When CaFeRuGe2 (I-4m2) is calculated with r2SCAN (remark: without LO-TO splitting), the highest Γ-point phonon frequency is 263 cm-1.

We ran r2SCAN on AgInS2 (R-3m) (remark: without LO-TO splitting) and found that its highest Γ-point phonon frequency is 279 cm-1.

When CaF2-type PtAl2 ([001], [110] shear strain component = +2.25%) is calculated with HSE06 (remark: without LO-TO splitting), the highest Γ-point phonon frequency is 297 cm-1.

We ran LDA+SOC on beta-RbCuC2 (remark: without LO-TO splitting) and found that its highest Γ-point phonon frequency is 1985 cm-1. Measurements on RbCuC2 (P42/mmc) find a highest zone-centre phonon of 1949 cm⁻¹ (powder, FT-Raman).

We ran r2SCAN on Ac6OsO12 (R-3) (remark: without LO-TO splitting) and found that its highest Γ-point phonon frequency is 691 cm-1.

When Y2LiSb4 (P-4m2) is calculated with PBEsol (remark: without LO-TO splitting), the highest Γ-point phonon frequency is 461 cm-1.

We ran PET-OMat-S (machine-learned potential) on Ca2Mg3Pd2 (C2/m) ((001)-plane biaxial strain: +1%) (remark: without LO-TO splitting) and found that its highest Γ-point phonon frequency is 268 cm-1.

We ran r²SCAN+D3(BJ) on C50H60N4S2 (P-1) (remark: without LO-TO splitting) and found that its highest Γ-point phonon frequency is 3200 cm-1.

When Co3PtNi2 (P3m1) is calculated with PET-OMat-S (machine-learned potential) (remark: without LO-TO splitting), the highest Γ-point phonon frequency is 282 cm-1.

When CaAgRhH6 (F-43m) is calculated with PBEsol (remark: without LO-TO splitting), the highest Γ-point phonon frequency is 1904 cm-1.

We ran PET-OMat-S (machine-learned potential) on WRhNi2 (I4/mmm) (remark: without LO-TO splitting) and found that its highest Γ-point phonon frequency is 230 cm-1.

We ran r2SCAN on antiperovskite La3InC (remark: has imaginary modes; without LO-TO splitting) and found that its highest Γ-point phonon frequency is 133 cm-1.

When CdSc3N (Pm-3m) is calculated with PBEsol (remark: without LO-TO splitting), the highest Γ-point phonon frequency is 441 cm-1.

We ran r²SCAN+rVV10 on gamma-GaSe (remark: without LO-TO splitting) and found that its highest Γ-point phonon frequency is 310 cm-1. As measured, it has a highest zone-centre phonon of 307.4 cm⁻¹ (γ, single crystal, 298 K, A1 mode, Raman scattering).

When CsTmCoS3 (Cmcm) is calculated with r²SCAN+rVV10 (remark: without LO-TO splitting), the highest Γ-point phonon frequency is 337 cm-1.

When MgHfAg4 (Cmmm) (pressurized to 3 GPa) is calculated with SevenNet-l3i5 (machine-learned potential) (remark: without LO-TO splitting), the highest Γ-point phonon frequency is 230 cm-1.

We ran r²SCAN+rVV10 on C3H5CdNO2S (P212121) (remark: without LO-TO splitting) and found that its highest Γ-point phonon frequency is 3509 cm-1.

When Tl3AsSe3 (R3m) (pressurized to 0.5 GPa) is calculated with r2SCAN (remark: without LO-TO splitting), the highest Γ-point phonon frequency is 244 cm-1.

We ran r2SCAN on KCdSb (P63/mmc) (remark: without LO-TO splitting) and found that its highest Γ-point phonon frequency is 167 cm-1.

We ran r2SCAN on Ba3Al2F12 (Pnnm) (remark: without LO-TO splitting) and found that its highest Γ-point phonon frequency is 686 cm-1.

We ran r²SCAN+rVV10 on TlCu(CO3)(OH) (P6_3/m) (remark: without LO-TO splitting) and found that its highest Γ-point phonon frequency is 3766 cm-1.

We ran r²SCAN+rVV10 on Cu2CdGeTe2Se2 (Fmm2) (remark: without LO-TO splitting) and found that its highest Γ-point phonon frequency is 246 cm-1.

We ran N12 on stannite-type Cu2HgSnSe4 (remark: without LO-TO splitting) and found that its highest Γ-point phonon frequency is 226 cm-1.

We ran PET-OMAD-S (machine-learned potential) on ordered Sc0.5Ga0.5N (Cm) (ε_[010] = -2%, uniaxial) (remark: without LO-TO splitting) and found that its highest Γ-point phonon frequency is 697 cm-1.